- cubic zirconium tungstate in P2_13: MS2 elastic stiffness coefficient c33 152 GPa, elastic stiffness coefficient c44 27.3 GPa, elastic stiffness coefficient c66 27.3 GPa [experiment: C44 = 26.2 GPa (alpha, cubic, single crystal, 300 K, pulse-echo ultrasound)]
- AlCTi2 MAX phase in P6_3/mmc: PBE elastic stiffness coefficient c33 270 GPa, elastic stiffness coefficient c44 109 GPa, elastic stiffness coefficient c66 120 GPa
- Fe4O5 in Cmcm: r²SCAN+rVV10 elastic stiffness coefficient c33 303 GPa, elastic stiffness coefficient c44 77.0 GPa, elastic stiffness coefficient c66 91.1 GPa
- LaP2Sc in P4/mmm: HSE06 elastic stiffness coefficient c33 191.0 GPa, elastic stiffness coefficient c44 44.31 GPa, Voigt-Reuss-Hill Poisson ratio ν_VRH 0.228, polycrystalline longitudinal elastic wave velocity vl 6.032 km/s, transverse wave speed cT in a polycrystalline solid 3.579 km/s, Debye characteristic temperature from elastic data 411.5 K